At the r²SCAN level, C15 YIr2 (space group Fd-3m, No. 227) shows a formation energy of -0.9 eV/atom. As measured, it has a formation enthalpy of -0.616 eV per atom (by direct-synthesis calorimetry).
According to r²SCAN, monoclinic Al3 C3 Mn4 Mo2 (space group C2/c, No. 15) has a formation energy of -0.2 eV/atom.
According to r2SCAN+rVV10, ScTiPt2 (space group P4/mmm) has a formation energy of -1.1 eV/atom.
At the r2SCAN+rVV10 level, tetragonal Ca2 Pb1 Sn1 Te4 (space group I4/mmm, No. 139) shows a formation energy of -1.1 eV/atom.
At the PET-OMat-S+D3(BJ) (machine-learned potential) level, monoclinic In2 S5 Sc2 Se1 (space group Cm, No. 8) shows a formation energy of -1.3 eV/atom.
According to r²SCAN, orthorhombic B4 Mn1 W3 (space group Pmm2, No. 25) has a formation energy of -0.4 eV/atom.
At the r²SCAN level, triclinic Fe2 Pt3 Rh4 (space group P-1, No. 2) shows a formation energy of -0.1 eV/atom.
At the r2SCAN+rVV10 level, rhombohedral Ge1 O6 Te1 Tl2 (space group R3, No. 146) shows a formation energy of -1.3 eV/atom.
At the r2SCAN+U+rVV10 level, monoclinic Br8 Cs1 Cu2 Ni1 (space group C2/m, No. 12) shows a formation energy of -0.6 eV/atom.
According to mBEEF, Fe2Rh5Cu (space group I4/mmm) (remark: doubtful: it includes the strain energy of another functional's geometry) has a formation energy of -0.1 eV/atom.
At the MS-PBEl level, FeTi2Ga2 (space group P4/mbm) shows a formation energy of -0.4 eV/atom.
According to vdW-DF-cx, cubic S4 Ta1 Tl3 (space group I-43m, No. 217) has a formation energy of -0.7 eV/atom.
At the r²SCAN level, orthorhombic Pt2 Re1 (space group Immm, No. 71) shows a formation energy of -0.1 eV/atom.
At the r2SCAN+rVV10 level, monoclinic Bi2 Sc4 Se9 (space group C2/m, No. 12) shows a formation energy of -1.4 eV/atom.
According to r²SCAN, monoclinic Ba2 In2 Sn7 (space group C2/m, No. 12) has a formation energy of -0.3 eV/atom.
At the MS-PBEl level, YAgGe (space group P63mc) shows a formation energy of -0.7 eV/atom.
At the rVV10 level, TaNb3S8 (space group C2/m) shows a formation energy of -1.1 eV/atom.
According to r2SCAN+rVV10, C8H6Se2 (space group P21/c) has a formation energy of 0.1 eV/atom.
According to r²SCAN, monoclinic Mg2 O4 Ta1 (space group Cm, No. 8) has a formation energy of -2.9 eV/atom.
At the r²SCAN level, tetragonal Ni1 Re1 (space group P4/mmm, No. 123) shows a formation energy of 0.1 eV/atom.
At the r²SCAN level, 2H-niobium disulfide (space group P63/mmc, No. 194) (spin polarization neglected) shows a formation energy of -1.2 eV/atom. Measurements on NbS2 (phase not stated) find a formation enthalpy of -356 kJ/mol (298.15 K).
At the r2SCAN+U level, monoclinic Cl8 Pu1 Sr2 (space group C2/m, No. 12) shows a formation energy of -2.4 eV/atom.
At the r2SCAN+rVV10 level, monoclinic C6H16AuBF4N4 (space group C2/c, No. 15) shows a formation energy of -0.6 eV/atom.
At the HSE level, tetragonal Co1 Pd1 Sc2 (space group P4/mmm, No. 123) shows a formation energy of -0.8 eV/atom.
At the r²SCAN level, tetragonal La3 Si2 (space group P4/mbm, No. 127) shows a formation energy of -0.7 eV/atom.
According to r2SCANh, monoclinic Y2O3 (space group C2/m) has a formation energy of -3.9 eV/atom. Experimentally, Y2O3 (C) has a formation enthalpy of -1905.3 kJ/mol, or -3.9494 eV/atom (298 K).
According to optB86b-vdW, tetragonal In1 La1 S2 (space group I41/amd, No. 141) has a formation energy of -1.4 eV/atom.
According to GGA-PBEsol, tetragonal Hf1 N2 V1 (space group I41/amd, No. 141) (remark: not the ground state) has a formation energy of -1.4 eV/atom.
At the r²SCAN level, Cd4S3Se (space group Cm) shows a formation energy of -0.8 eV/atom.
According to rSCAN, CaYAsS (space group R3m) (remark: doubtful: it includes the strain energy of another functional's geometry) has a formation energy of -2.1 eV/atom.
At the B3LYP level, tetragonal Al7 Cu8 Ga1 S32 Zn16 (space group I-42m, No. 121) shows a formation energy of -1.0 eV/atom.
At the r2SCAN+U level, orthorhombic vanadium(II) fluoride (space group Pnma, No. 62) shows a formation energy of -2.9 eV/atom.